Calculated properties

Q: What does r2SCAN+U give for orthorhombic K<sub>2</sub>Co<sub>2</sub>O<sub>5</sub> (No. 64)?
A: The energy of formation is -1.2 eV/atom.

Task: estimate the a learned potential, Reuss's bound at 300 K, on a structure that the potential relaxed and DFT didn't result for Cu4HgP2 (P42/mnm).
Answer: Reuss bulk modulus at 300 K by a learned potential 102.8 GPa

Q: What does DFT-r2SCAN give for Mn4TaS8 (Cm)?
A: The energy of formation is -0.9 eV/atom.

Task: estimate the r2SCAN+rVV10 result for CsRbO (R3m).
Answer: exfoliation energy 11.4 meV/Å², depth of a free layer's highest filled level below the vacuum's 1.61 eV, net moment of a free layer 0 μB per nm², calculated excess of a free layer's least direct gap over its band gap 0.41 eV and calculated excess of a free layer's band gap over the crystal's -0.91 eV

Task: estimate the DD-r2SCANH with spin-orbit coupling result for orthorhombic IrPS (No. 29).
Answer: calculated band gap 2.3 eV

Task: estimate the r2SCAN+rVV10 result for PbMnCl6 (R-3m).
Answer: net moment 0.0 μB/atom

Task: estimate the DFT (LDA) result for wurtzite ZnS (P63mc) (+2.25% biaxial strain in the (0001) plane, other dimensions held).
Answer: lowest optical phonon at the zone centre (negative if imaginary) 70.80 cm⁻¹

Task: estimate the r2SCAN+rVV10 result for tungstenite (tungsten disulfide) (No. 194).
Answer: density 7.58 g/cm³, energy above competing phases -916 meV/atom and cohesive energy 5.77 eV/atom
In the lab, it shows a density of 7.5 g/cm³ (hexagonal, 298 K) and a cohesive energy of 5.78 eV per atom.

Q: What does PBEsol+D3(BJ) give for rhombohedral potassium lanthanum sulfide (No. 166) (+4.5% isotropic strain within the (0001) plane)?
A: The volume is 28 Å³/atom.
As measured, unstrained KLaS2 (R-3m) has a volume of 28.79 Å³/atom (300 K, diffraction).

Task: estimate the DFT-r2SCAN result for Ir2ZnB2 (I4/mmm, #139).
Answer: density 14.13 g/cm³, cohesive energy 5.81 eV/atom and states at Fermi level 0.232 per eV per atom

Q: What does DFT-PBEsol give for TiHfCN (P4/mmm)?
A: The calculated band gap is 0.0 eV.

Q: What does DFT-r2SCAN give for rhombohedral ZnNi<sub>3</sub>Fe<sub>2</sub>O<sub>8</sub> (No. 166)?
A: The volume is 10 Å³/atom.

Q: What does DFT-PBE give for tetragonal PdPtAu<sub>2</sub>Zn<sub>4</sub> (No. 123)?
A: The net moment is 0.0 μB/atom.

Q: What does r2SCAN+rVV10 give for CsHgInF6 (Pmmm)?
A: The volume is 21 Å³/atom.

Task: estimate the DFT-HSE06 result for CuZn2InS4 (P-4m2).
Answer: calculated band gap 0.7 eV

Q: What does DFT-r2SCAN give for tetragonal LaLiSi<sub>3</sub> (No. 107)?
A: The density of states within about 0.2 eV of the Fermi level is 0.332 states/eV per atom, the Drude plasma energy (mean over directions) is 5.880 eV, the Drude plasma energy (in the basal plane) is 7.040 eV, the Drude plasma energy (along c) is 2.150 eV, the resistivity times mean free path, ρλ (mean over directions) is 13.16 10⁻¹⁶ Ω m² and the resistivity times mean free path, ρλ (in the basal plane) is 9.352 10⁻¹⁶ Ω m².

Task: estimate the WC result for AgAl3 (P4/mmm).
Answer: calculated band gap 0.0 eV

Q: What does r2SCAN+U give for monoclinic Ba<sub>4</sub>MnNbO<sub>9</sub> (No. 3)?
A: The density is 5.72 g/cm³.

Task: estimate the DFT-HSE06 result for orthorhombic indium oxyhydroxide (No. 31).
Answer: calculated least direct gap 3.60 eV
When it is measured, the optical gap is 3.7 eV (at an unstated temperature, by diffuse reflectance, on a powder).

Q: What does r2SCAN+rVV10, for the best-conducting or the mean polarisation give for tetragonal ordered CuTe<sub>0.5</sub>Se<sub>0.5</sub> (No. 99)?
A: The energy of the lowest plasmon for the best-conducting or the mean polarisation is 2.40 eV.

Q: What does DFT-r2SCAN give for monoclinic Sc<sub>5</sub>Ga<sub>3</sub> (No. 12)?
A: The density is 4.31 g/cm³, the energy above competing phases is 9 meV/atom, the cohesive energy is 4.18 eV/atom and the states at Fermi level is 0.79 per eV per atom.

Task: estimate the rigid-ion Morse (force field) result for ilmenite-type zinc metagermanate.
Answer: volume 10 Å³/atom

Task: estimate the r2SCAN+rVV10 result for rhombohedral Cs<sub>2</sub>RbAu<sub>3</sub>P<sub>2</sub> (No. 166).
Answer: volume 31 Å³/atom

Task: estimate the DFT (LDA) result for a neutral zinc-site vacancy (V<sub>Zn</sub>) (next to 3 Se and 1 Te) in rhombohedral ordered ZnSe<sub>0.5</sub>Te<sub>0.5</sub> (No. 160) (28-atom host supercell, chemical potentials taken from the elemental phases) (remark: doubtful: it includes the strain energy of another functional's geometry).
Answer: defect formation energy 2.6 eV